First-principles data

With r2SCAN, we obtain for tetragonal W2Al3 (I4/mmm) a mean atomic volume of 15.3 Å³ per atom. Calculations on tetragonal Sr3Y2Pd5 (P4/mmm) with r2SCAN yield a mean atomic volume of 23.8 Å³ per atom. Calculations on trigonal Ra2BiTaO6 (P3m1) with HSE06 yield a mean atomic volume of 21.4 Å³ per atom. Calculations on trigonal Rb2ScInO4 (P-3m1) with r2SCAN yield a mean atomic volume of 15.1 Å³ per atom. Calculations on cubic ZrNb3C4 (Pm-3m) with LDA yield a mean atomic volume of 11.1 Å³ per atom. With HSE06+D3, we obtain for perovskite YTiO3 (Pnma) a mean atomic volume of 11.2 Å³ per atom. Experimentally, it has a volume of 11.47 Å³/atom (127 K, diffraction). With RPBE, we obtain for rhombohedral VWCO (R3m) a mean atomic volume of 11.0 Å³ per atom. With PET-OMat-S (machine-learned potential), we obtain for SnSi3 (P-4m2) a mean atomic volume of 23.8 Å³ per atom.